First-principles data

LaYCu2O2Se2 (space group P4mm) by r2SCAN meta-GGA => peak center of the strongest Raman line 53 cm^-1, percentage share of the strongest Raman line in the spectrum's area 37, scattering efficiency per unit path length and solid angle of the strongest Raman peak 1200 ×10⁻⁹ per cm per sr, Raman efficiency summed over all modes 3200 ×10⁻⁹ per cm per sr, isotropic average of the electronic dielectric tensor 7.13
Zr3PdAl3Ge2 (space group P-62m) by r2SCAN meta-GGA => real part ε_1 of the complex permittivity for 633 nm light 4.6, imaginary part of the dielectric function at 633 nm 26
P63/mmc Cd(0001) on Fd-3m C(111) by r2SCAN+rVV10 with HSE06 band edges (remark: this method failed a lab check: a barrier's change between two metals on one substrate) => Schottky barrier height for electrons 4.03 eV, Schottky barrier height for holes 1.28 eV
Ti3Ta2Mn3 (space group Immm) by r2SCAN meta-GGA => L* value 76, a* 2, CIELAB b* (+ yellow, − blue) 4, chroma (C*_ab) 4
Cs2KCd2Br7 (space group I4/mmm) by r2SCAN+rVV10 => average electron effective mass 0.39 m_0
orthorhombic CaBr2(100)/tetragonal Ba2OTe(001) junction by r2SCAN+rVV10 => work of separation per unit area 0.14 J/m2, shortest interfacial contact distance 3.53 Å, potential step due to the interface dipole -0.09 eV
MnPO3F·2H2O (space group P-1) by r2SCAN+U+rVV10 and HSE06 => highest polar longitudinal optical phonon frequency 3672 cm^-1
hexagonal GeO2, substitutional iron on the germanium site, 1 of 9 replaced by DFT-LDA => M_tot per cell 4 Bohr magnetons, largest on-site spin moment 3.158 Bohr magnetons
Pr3HfAs2F7 (space group R3m) by HSE06 hybrid DFT (remark: 4f levels left out) => computed bandgap 0.53 eV
C4H6Ag2Mo4N6O13 (space group P-1) by r2SCAN+rVV10 => cell volume per atom 11.4 Å³/atom
C13H21NO4S (space group C2) by r2SCAN+rVV10 => average partial charge on carbon by Bader partitioning 0.16 e, average partial charge on hydrogen by Bader partitioning 0.06 e, average partial charge on oxygen by Bader partitioning -1.26 e, average partial charge on nitrogen by Bader partitioning -1.33 e, average partial charge on sulfur by Bader partitioning 3.06 e
NaAc(CN2)2 (space group I422) by r2SCAN meta-GGA => average electron effective mass 0.81 m_0
K3Mo2O7Br (space group P63/mmc) by r2SCAN meta-GGA => G-modulus 13.2 GPa, Young's modulus 34.5 GPa, Poisson's coefficient ν 0.30, density 3.42 g cm⁻³, bulk modulus under hydrostatic loading 27.6 GPa, universal anisotropy 0.93
beta-FeB (space group Pnma) by r2SCAN meta-GGA => G-modulus 165 GPa, Young's modulus 402 GPa; vs experiment: Young's modulus = 350 GPa
ZrNiAuAl (space group P-3m1) by r2SCAN meta-GGA => heat of formation -0.64 eV per atom
YSn2Te4 (space group Cmcm) by r2SCAN+rVV10 => maximum ρλ over the transport axes 46.4 ×10⁻¹⁶ Ω m²
CdInIBr4 (space group C2/m) by r2SCAN+rVV10 => computed bandgap 2.33 eV
Ru2PtGa3 (space group Cmmm), Ru-99 Moessbauer spectrometry by r2SCAN meta-GGA => isomer shift at Ru nuclei with respect to a metallic Ru absorber -0.66 mm/s, Ru quadrupole coupling constant 0.02 mm/s, Ru-site V_zz 0.27 ×10²¹ V/m², η of the EFG at Ru 0.32
Li2PbTeO6 (space group R3) by HSE06 hybrid DFT => computed bandgap 3.32 eV
beta-MgMoO4 by r2SCAN meta-GGA => specific heat c_v at 298 K 0.593 J/(g K)
P21 HfZrO4(001) [ferroelectric hafnia (100)] on R-3m CdCN2(01-12) by r2SCAN+rVV10 => work of separation per unit area 1.00 J/m2, shortest interfacial contact distance 2.16 Å, potential step due to the interface dipole 0.92 eV
thiospinel CuFeCr4S8 by r2SCAN meta-GGA => occupation n_3p per S atom 4.7, band center ε_3p − E_VBM of occupied S states -3.51 eV
CrAu14Zn (space group Amm2) by r2SCAN meta-GGA => ω_p 5.71 eV, v_F,rms 8.89 ×10⁵ m/s, product of electrical resistivity ρ and carrier mean free path λ 14.7 ×10⁻¹⁶ Ω m², ω_p,min 5.09 eV, ω_p,max 6.45 eV, best-axis ρλ 11.9 ×10⁻¹⁶ Ω m²
BaScAu2Sb2 (space group P-3m1) by r2SCAN+rVV10 => Ba-5d N(E_F) per eV per Ba atom 0.64, Sc-3d N(E_F) per eV per Sc atom 1.59, Au-5d N(E_F) per eV per Au atom 0.069, Sb-5s N(E_F) per eV per Sb atom 0.020, Sb-5p N(E_F) per eV per Sb atom 0.22